Measured properties

compound, source, unit cell volume [Å³]
"KAlH4 (Pnma, Z = 4, diffraction)", lab-measured, 384.4
"MgCO3 (magnesite, R-3c, hexagonal axes, 30 atoms per cell, synthetic)", lab-measured, 279.1
"BaTi2O5 (C2, Z = 6, 293 K, diffraction)", lab-measured, 609.5
"GdCo9Si4 (I4/mcm, 56 atoms per cell, polycrystal, powder X-ray diffraction)", lab-measured, 694.1
"Y3Si3O10F (P21/c, Z = 4, diffraction)", lab-measured, 836
"UGe3 (Cu3Au type (L1_2), Pm-3m, 4 atoms per cell, X-ray diffraction)", lab-measured, 74.41
"CdSe (wurtzite, P63mc, 4 atoms per cell, 300 K)", lab-measured, 112.2
"CrN (Fm-3m, Z = 4, diffraction)", lab-measured, 71.16
"Cu12Sb4S13 (tetrahedrite, I-43m, Z = 2)", lab-measured, 1101
"NaMnFeF6 (trigonal, P321, Z = 3)", lab-measured, 353.7
"MoO3 (alpha, orthorhombic layered, Pnma, Z = 4, powder, Pbnm setting, diffraction)", lab-measured, 203
"BaThO3 (cubic perovskite, Pm-3m, 5 atoms per cell, sample analysis showed excess BaO, X-ray powder diffraction)", lab-measured, 90.88
"CsTiF4 (TlAlF4-related, P4/nmm, Z = 4)", lab-measured, 405.7
"P2O5 (Pnma, Z = 4, diffraction)", lab-measured, 327.4
"CsN3 (I4/mcm, 16 atoms per cell, diffraction)", lab-measured, 346.2
"LaGa2Ir3 (P6/mmm, 6 atoms per cell, single crystal, 301 K, single-crystal X-ray diffraction)", lab-measured, 105.7
"Ce2C(NO)2 (P-3m1, Z = 1, powder X-ray diffraction)", lab-measured, 112.8
"SrV6O11 (P63/mmc, 36 atoms per cell, diffraction)", lab-measured, 385.2
"NpBi (Fm-3m, 8 atoms per cell, cell in MAGNDATA entry 3.7)", lab-measured, 258.5
"C5H3O2N2Cl (P21/c, Z = 4, 293 K, diffraction)", lab-measured, 631.5
"VO (Fm-3m, Z = 4, diffraction)", lab-measured, 69.93
"C (diamond, Fd-3m, 8 atoms per cell)", lab-measured, 45.19
"LiErS2 (R-3m, hexagonal axes, Z = 3)", lab-measured, 243.3
"Ce3GaBr3 (Pm-3m, Z = 1, 293 K, diffraction)", lab-measured, 216.5